Computed values

formula & space group & system & experimental value & method & atomic volume [A^3/atom] \\
\hline
Ag$_{2}$HgGeS$_{3}$Te & Cm & - & - & PET-OMat-S (machine-learned potential) & 25.8 \\
AuGaS2 & P42/m & - & - & PBEsol & 27.5 \\
InSb & - & - & volume = 33.98 Å³/atom (diffraction) & revPBE+D3 & 34.6 \\
ScRu$_{2}$Sn & P4/mmm & - & - & r2SCAN & 16.2 \\
Ce$_{2}$O$_{2}$Te & P$\bar{3}$m1 & - & Ce2O2Te (I4/mmm): volume = 21.57 Å³/atom (diffraction) & MACE-MPA-0 (machine-learned potential) & 21.0 \\
MgCuSn & Pnma & - & MgCuSn (F-43m): volume = 20.09 Å³/atom (diffraction) & r²SCAN+rVV10 & 19.2 \\
PdAu$_{3}$Cu$_{2}$Sn$_{8}$ & Pm & - & - & PET-MAD-S 1.6 (machine-learned potential) & 22.2 \\
Ti8FeCo3In4 & P1 & at 4 GPa & - & HSE06 & 16.1 \\
CsLiPtF$_{6}$ & P312 & - & - & HSE06 & 18.3 \\
LuNiGa$_{5}$ & P4/mmm & biaxially strained by +3% in the (001) plane & - & PET-MAD-S 1.6 (machine-learned potential) & 17.2 \\
NbW$_{2}$Al & P4/mmm & P4/mmm chemical order, 67% hetero-pairs & - & r²SCAN+SOC & 16.1 \\
Ba$_{2}$MnZn$_{2}$As$_{2}$O$_{2}$ & I4/mmm & biaxially strained by +1% in the (001) plane & - & PET-OMat-S (machine-learned potential) & 20.4 \\
La$_{3}$Th$_{2}$Ga$_{3}$ & P4/mbm & non-spin-polarized & - & r2SCAN & 28.8 \\
ScZn$_{2}$Al$_{3}$ & P6/mmm & - & - & PET-OMat-S (machine-learned potential) & 17.6 \\
ilmenite-type MnSnO$_{3}$ & - & - & volume = 12.02 Å³/atom (diffraction) & r2SCAN & 12.0 \\
YSbO3 & R-3 & - & - & r²SCAN+rVV10 & 17.9 \\
PtCrTe2 & C2/m & - & - & r2SCAN & 23.7 \\
MoZn3 & P4/mmm & - & - & LDA & 13.6 \\
BaAg$_{5}$ & F$\bar{4}$3m & - & BaAg5 (P6/mmm): volume = 21.94 Å³/atom (diffraction) & BLYP & 24.7 \\
Cu$_{5}$O$_{5}$N & P$\bar{1}$ & - & - & r²SCAN+U+rVV10 & 10.8 \\
ordered Zr$_{0.5}$Ti$_{0.5}$W$_{2}$ & F$\bar{4}$3m & - & - & r2SCAN & 17.9 \\
CrVO4-type InVO$_{4}$ & - & pressure: 15 GPa & InVO4 (Cmcm) at ambient pressure: volume = 13.53 Å³/atom (diffraction) & PBEsol & 10.7 \\
Ru$_{2}$Al$_{3}$ & I4/mmm & uniaxial strain ∥ [100]: +1% & - & r2SCAN & 13.6 \\
Ca$_{2}$Zr$_{2}$S$_{3}$O$_{3}$ & Fmm2 & - & - & PBEsol & 17.7 \\